Measured properties

Researchers measured Mg7P6H4O24 (P-1, Z = 1, 296 K, diffraction) and found that its volume of the unit cell is 416.7 Å³.

Researchers measured Zr3Si (Ti3P type, P42/n, 32 atoms per cell) and found that its volume of the unit cell is 660.6 Å³.

When C3H4O3 (P21, 40 atoms per cell, 150 K, diffraction) is measured, the volume of the unit cell is 328.6 Å³.

When CsHgBr3 (perovskite, Pm-3m, 5 atoms per cell) is measured, the volume of the unit cell is 192.1 Å³.